First-principles data

crystal & space group & measured & theory & result \\
\hline
cadmium diphosphide & Pna21 & CdP2 (P43212): refractive index = 3.422 (single crystal, at 632.8 nm, in the basal plane, 293 K), refractive index = 3.281 (single crystal, at 632.8 nm, along c, 293 K) & r2SCAN & refractive indices for light polarised (along a) 2.898; refractive indices for light polarised (along b) 2.962; refractive indices for light polarised (along c) 3.023 \\
C6H4MoN6O8Zn2 & I-42m & - & r²SCAN and r²SCAN+rVV10 & refractive indices for light polarised (across c) 1.525; refractive indices for light polarised (along c) 1.602 \\
ordered CdSe0.5S0.5 & P3m1 & CdSe0.5S0.5 (alloy, P63mc): refractive index = 2.35 (film, transmission) & r2SCAN & refractive indices for light polarised (across c) 2.423; refractive indices for light polarised (along c) 2.434 \\
Sr2ZnTeS5 & Cmc21 & - & r2SCAN & refractive indices for light polarised (along a) 3.181; refractive indices for light polarised (along b) 2.616; refractive indices for light polarised (along c) 2.638 \\
HgIn2Se4 & I-4 & - & r2SCAN & refractive indices for light polarised (across c) 2.787; refractive indices for light polarised (along c) 2.751 \\
Y2TiMoO8 & I-4 & - & r2SCAN & refractive indices for light polarised (across c) 2.171; refractive indices for light polarised (along c) 2.100 \\
cadmium borohydride & P42nm & - & r2SCAN & refractive indices for light polarised (across c) 1.732; refractive indices for light polarised (along c) 1.708 \\
IrSF & P3m1 & - & r²SCAN and r²SCAN+rVV10 & refractive indices for light polarised (across c) 3.294; refractive indices for light polarised (along c) 2.036 \\